Calculated properties

Task: estimate the r2SCAN with HSE06 band edges result for CoSi on Ge(110).
Answer: n-type SBH 0.66 eV and p-type SBH 0.00 eV

Task: estimate the r2SCAN+U+rVV10 result for monoclinic CsNaMn2Br6 (space group #15).
Answer: E_hull 74 meV per atom and theoretical density 3.64 g/cc

Q: What does r²SCAN give for In2AlGa2P4As (space group Cm)?
A: The conduction-band effective mass is 0.12 m_e.

Q: What does r2SCAN+rVV10 give for Sr(111) deposited on Sc-terminated ScB2(11−21)?
A: The work of separation is 1.41 J/m^2, the adhesion work (no more than twice the surface energy of the metal) is 0.86 J/m^2, the wetting angle is 0 degrees and the equilibrium interface separation deq is 2.28 Å.

Task: estimate the r2SCAN+U result for tetragonal CuCoAlO4 (space group #91).
Answer: conduction-band effective mass 2.70 m_e

Task: estimate the r²SCAN result for cubic MgAu2Ga (space group #225) (constrained to the MgAu2Al lattice).
Answer: N(E) within ~0.2 eV of EF 0.260 states/eV per atom

Task: estimate the HSE06+BSE result for rhombohedral Lu2S3 (space group #166) (remark: doubtful).
Answer: binding energy E_bind of the lowest momentum-direct exciton 0.317 eV and lowest dipole-allowed exciton energy 3.251 eV

Task: estimate the PBEsol result for cubic NaLiS (space group #216).
Answer: lowest zone-centre optic mode frequency (negative when imaginary) 241.8 1/cm, one-third of the trace of the high-frequency dielectric tensor 3.697, long-wavelength refractive index n∞ averaged over polarisation directions 1.923 and Δn (ne − no) 0.000

Task: estimate the r2SCAN+U result for monoclinic PbNi(SO4)2 (space group #12).
Answer: theoretical Eg 4.35 eV

Q: What does r2SCAN with HSE06 band edges give for the Al2O3–AlTi interface (remark: a learned potential made the glass; doubtful)?
A: The p-type SBH is 4.611 eV.

Task: estimate the r2SCAN+rVV10 result for orthorhombic Rb2Hg2Bi (space group #71).
Answer: electric field gradient Vzz at Rb -1.30 ×10²¹ V/m², quadrupole asymmetry parameter for rubidium 0.78, modulus of the rubidium nuclear quadrupole coupling e²Qq/h 4.20 MHz, highest NQR transition frequency for Rb 2.31 MHz, electric field gradient Vzz at Bi -50.0 ×10²¹ V/m² and quadrupole asymmetry parameter for bismuth 0.49

Task: estimate the r2SCAN+rVV10 result for C18H16Ge (space group C2/c).
Answer: electron DOS effective mass 14 m_e, conduction band effective density of states Nc at 300 K 1.2e+21 per cm³, spacing of the two lowest CBs 0.00 eV, mh 7.1 m_e, hole density-of-states effective mass 10 m_e and Nv at 300 K 8.1e+20 per cm³

Task: estimate the HSE06 + spin-orbit coupling result for holes in beta-SrSi2 (space group I41/amd).
Answer: Seebeck coefficient S at T = 600 K and doping concentration 1e+18 cm⁻³ -3 uV/K, Seebeck coefficient S at T = 600 K and doping concentration 1e+19 cm⁻³ -3 uV/K, Seebeck coefficient S at T = 600 K and doping concentration 1e+20 cm⁻³ -3 uV/K and Seebeck coefficient S at T = 600 K and doping concentration 1e+21 cm⁻³ -1 uV/K

Task: estimate the r2SCAN+rVV10 result for monoclinic USn2S5 (space group #15).
Answer: E_hull 183 meV per atom, crystal binding energy relative to isolated atoms 4.36 eV atom⁻¹, theoretical density 5.08 g/cc and formation energy per atom including spin-orbit coupling -0.833 eV atom⁻¹

Task: estimate the r²SCAN result for monoclinic MgCd2O3 (space group #9).
Answer: percent change in lattice parameter a per 1% change in volume 0.38, axial strain εb (%) at a volume strain of 1% 0.25 and percentage lattice strain Δc/c at 1% volume dilatation 0.42

Q: What does r2SCAN+rVV10 give for orthorhombic BaYAuSe3 (space group #63)?
A: The bulk-to-shear modulus ratio is 2.05, the longitudinal elastic wave velocity (vl) is 3.57 km s⁻¹, the shear wave velocity is 1.94 km s⁻¹, the mean sound speed is 2.17 km s⁻¹, the Debye temperature TD is 217 K and the minimum lattice thermal conductivity is 0.47 W/m-K.

Q: What does MACE-MPA-0 (machine-learned potential) give for trigonal GaAl3N2P2 (space group #156) ((0001) in-plane biaxial strain of +4.5%, no out-of-plane cell relaxation)?
A: The strain energy is 38.77 meV per atom and the half-trace of the in-plane stress tensor (compression negative) is 8.227 GPa.

Task: estimate the r2SCAN+rVV10 result for orthorhombic CrOF (space group #59).
Answer: K0 84 GPa

Q: What does r²SCAN give for monoclinic InGa2AlO6 (space group #15)?
A: The occupation n_4p per Ga atom is 0.8, the normalized first moment of the occupied Ga 4p projected density of states about the VBM is -3.62 eV, the occupation n_3p per Al atom is 0.6, the normalized first moment of the occupied Al 3p projected density of states about the VBM is -3.69 eV, the occupation n_2p per O atom is 5.0 and the normalized first moment of the occupied O 2p projected density of states about the VBM is -2.61 eV.

Task: estimate the r2SCAN shifted to the HSE06 gap result for RbBi3O4I2 (space group Amm2).
Answer: photon energy hν at the 1 per micron onset of direct absorption 3.03 eV, theoretical optical absorption onset relative to Eg 0.44 eV, photon energy hν at the 10 per micron onset of direct absorption 3.62 eV, absorption coefficient at 589 nm from direct transitions 0.00 per μm and ideal solar cell efficiency for a 0.5 μm thick absorber with direct absorption only 3.5 %

Q: What does r²SCAN give for monoclinic BaSr5SSe3Te2 (space group #8)?
A: The lowest zone-centre optic mode frequency (negative when imaginary) is 51.14 1/cm.

Task: estimate the rSCAN result for tetragonal BaAu2Ga2 (space group #129).
Answer: theoretical Eg 0.00 eV

Q: What does r2SCAN+rVV10 give for rhombohedral RbTl2InCl6 (space group #148)?
A: The avg. Bader charge (Rb) is 0.87 e, the avg. Bader charge (Tl) is 0.76 e, the avg. Bader charge (In) is 1.76 e and the avg. Bader charge (Cl) is -0.69 e.

Task: estimate the r2SCAN+rVV10 result for triclinic C8H10Cl3PTi (space group #2).
Answer: electric field gradient Vzz at Ti 1.32 ×10²¹ V/m², quadrupole asymmetry parameter for titanium 0.69, modulus of the titanium nuclear quadrupole coupling e²Qq/h 7.91 MHz, highest NQR transition frequency for Ti 1.61 MHz, electric field gradient Vzz at P -10.1 ×10²¹ V/m² and quadrupole asymmetry parameter for phosphorus 0.16

Task: estimate the HSE06 on a learned potential's paths result for vacancy-mediated Ba self-diffusion in orthorhombic BaBiO(BO3) (space group #62) (ion charge: 2, path: the easiest).
Answer: diffusion energy barrier 2.34 eV

Task: estimate the r²SCAN result for orthorhombic Cr5RuRh6 (space group #71).
Answer: electric field gradient Vzz at Ru -1.91 ×10²¹ V/m², quadrupole asymmetry parameter for ruthenium 0.11, modulus of the ruthenium nuclear quadrupole coupling e²Qq/h 21.3 MHz and highest NQR transition frequency for Ru 6.36 MHz

Q: What does r²SCAN give for orthorhombic Ce3NS3 (space group #62)?
A: The net spin moment is 0.43 μ_B/atom.

Task: estimate the HSE06 result for chalcopyrite NaPN2.
Answer: theoretical Eg 6.16 eV

Q: What does MS2 give for cubic Co2FeSi (space group #225)?
A: The formation energy from the elements is -0.37 eV atom⁻¹.
Experimentally, Co2FeSi (Fm-3m) has a formation enthalpy of -154 kJ/mol (powder, 298 K, high-temperature direct synthesis calorimetry).

Task: estimate the N12 result for trigonal HgZn3Se2Te2 (space group #156) (under uniaxial strain of +1.5% in the [11-20] direction).
Answer: lowest zone-centre optic mode frequency (negative when imaginary) 23.59 1/cm

Task: estimate the r²SCAN result for tetragonal In2Ga2Ge (space group #127).
Answer: hyperbolic window width 0.00 eV and average interband ε₂ between 800 and 2500 nm 103

Q: What does r2SCAN+U give for cubic YCu3Pt4O12 (space group #204)?
A: The Cu-site μ_spin magnitude (incl. SOC) is 0.58 Bohr magnetons and the total ms (with SOC) is 2.26 μB per formula unit.